## Ca2Zr7O16 (R-3)
GW (G₀W₀@r²SCAN) results
calculated direct gap E_g^dir: 6.14 eV
renormalisation factor Z at the valence-band maximum: 0.76
Z(CBM): 0.81
bandgap calculated with spin–orbit coupling (SOC): 6.01 eV
calculated E_g^dir (with SOC): 6.14 eV

## BeAs2 (I4122)
DFT-HSE06 results
calculated direct gap E_g^dir: 1.54 eV

## BaC2O4·2H2O (P21/c)
DFT-HSE06 results
calculated direct gap E_g^dir: 5.11 eV
bandgap calculated with spin–orbit coupling (SOC): 5.09 eV

## Cs2CdZn2S4 (C2/m)
DFT-HSE06 results
calculated direct gap E_g^dir: 3.18 eV
bandgap calculated with spin–orbit coupling (SOC): 3.13 eV

## Sr2GeO4 (I4/mmm)
DFT-HSE06 results
calculated direct gap E_g^dir: 5.00 eV
bandgap calculated with spin–orbit coupling (SOC): 4.59 eV

## rhombohedral Cr2S3 (R-3)
DFT-HSE06 results
calculated direct gap E_g^dir: 1.40 eV
measured: band gap 0.98 eV (powder, UV-Vis absorption)

## KCaCeBr6 (P-31c)
DFT-HSE06 results
calculated direct gap E_g^dir: 4.83 eV

## IrNb3(PO4)6 (R3)
DFT-r2SCAN results
calculated direct gap E_g^dir: 1.31 eV
bandgap calculated with spin–orbit coupling (SOC): 0.91 eV

## Lu2Ti2O7 (C2/m)
GW (G₀W₀@r²SCAN) results
calculated direct gap E_g^dir: 6.27 eV
renormalisation factor Z at the valence-band maximum: 0.76
Z(CBM): 0.75
bandgap calculated with spin–orbit coupling (SOC): 6.16 eV
calculated E_g^dir (with SOC): 6.18 eV

## RaTe3 (P42/ncm)
DFT-HSE06 results
calculated direct gap E_g^dir: 1.33 eV
bandgap calculated with spin–orbit coupling (SOC): 1.11 eV

## CaAs2O6 (P63/mcm)
DFT-HSE06 results
calculated direct gap E_g^dir: 5.95 eV

## SrHfVO5 (C2/c)
DFT-HSE06 results
calculated direct gap E_g^dir: 2.51 eV
bandgap calculated with spin–orbit coupling (SOC): 2.42 eV

## TlYVCl6 (P-31c)
DFT-HSE06 results
calculated direct gap E_g^dir: 4.01 eV
bandgap calculated with spin–orbit coupling (SOC): 3.74 eV

## Be2SiO4 (R-3)
r²SCAN0 results
calculated direct gap E_g^dir: 9.22 eV
measured: band gap 8.5 eV (single crystal, 300 K, estimate from VUV reflection and luminescence excitation spectra)

## CsSi3O6(OH) (P212121)
DFT-HSE06 results
calculated direct gap E_g^dir: 6.67 eV
bandgap calculated with spin–orbit coupling (SOC): 6.64 eV

## KZn4AsP2 (R-3m)
DFT-HSE06 results
calculated direct gap E_g^dir: 1.36 eV
bandgap calculated with spin–orbit coupling (SOC): 1.13 eV